r2SCAN meta-GGA predicts that lithium hydrazinium fluoroberyllate (Pna2_1) (remark: signs depend on the cell's orientation) has an optical-phonon contribution to the Pockels tensor element r13 of 0.94 pm/V, an optical-phonon contribution to the Pockels tensor element r51 of 0.89 pm/V, an optical-phonon contribution to the Pockels tensor element r33 of 0.59 pm/V, an optical-phonon contribution to the Pockels tensor element r23 of -0.80 pm/V and an optical-phonon contribution to the Pockels tensor element r42 of 0.06 pm/V.

r2SCAN meta-GGA predicts that the Ba-Mg-Ag compound BaMg2Ag (Cmcm) has a volume per atom of 29.5 Å^3/atom.

r²SCAN+rVV10 predicts that Tl3ErSb2S6 (C2/m) (remark: 4f levels left out) has a ΔE_hull of 26 meV per atom, a crystal density of 6.63 g/cc and a spin-orbit-corrected formation energy per atom of -0.799 eV per atom.

r²SCAN+rVV10 gives the La-Co-Ir compound La6Co2Ir (P-31m) a vertical distance between the top and bottom atoms of a layer of 2.85 Å, a layer strain upon isolation from the bulk of 1.0 %, a layer-to-layer distance in the crystal of 6.56 Å and a minimum interlayer atom–atom distance of 4.24 Å.

r²SCAN shifted to the HSE06 gap gives calcium cerium zirconium phosphide (Ca2CeZrP4) (P2/m) a calculated absorption onset relative to the band gap of 0.27 eV, a photon energy hν at the 10 per micron onset of direct absorption of 1.13 eV, a 589 nm absorption coefficient due to k-conserving transitions of 46 per μm and a limiting efficiency of a 0.5-micrometre-thick solar cell based on the direct absorption spectrum of 8.4 %.

HSEsol gives ScVO4 (P2/c) a calculated bandgap of 3.35 eV. Measurements on ScVO4 (I41/amd) find an optical gap of 3.49 eV (77 K, lowest band of the luminescence excitation spectrum).

r²SCAN+rVV10 with dielectric-dependent hybrid r²SCAN band edges gives tetragonal ZnSnAs2(100) grown on cubic CdSe(100), fit 3 (remark: not checked against measurements) a valence-band offset (ZnSnAs2 minus CdSe) of 0.83 eV and a conduction-band offset (ZnSnAs2 minus CdSe) of -0.30 eV.

DFT (PBEsol) gives cadmium vanadium telluride (CdV2Te4) (C2/m) (remark: without LO-TO splitting) an ω_max(Γ) of 247 cm-1.

r2SCAN meta-GGA predicts that phospham (P2_12_12_1) has an ε_inf of 3.53, an ε_ionic of 2.90, an optical refractive index of 1.88, a n_max − n_min of 0.109, a normal-incidence reflectance below the band gap of 0.093 and an electronic polarizability αe of 4.23 Å³ per formula unit.

r2SCAN meta-GGA gives the (11-20) surface of Gd3CdAlS7 (P63) (ending in Gd over GdS3, S, Gd and S) a sphere-integrated magnetisation of the outermost gadolinium atoms of 6.93 μ_B.

LDA+U, by the generalised Bloch theorem predicts that NaCu2O2 (C2/m) has a spin-spiral energy gain over the lowest collinear state from the generalized Bloch theorem of 0.8 meV per magnetic atom and a spin-spiral wavelength λ (generalised Bloch theorem) of 13 Å.

PBEsol+DMFT predicts that TiMnSe4 (C2/m) has a largest lasting magnetic moment of any d shell in the paramagnetic regime of 3.145 μ_B and a maximum equal-time d-shell moment of 3.381 μ_B.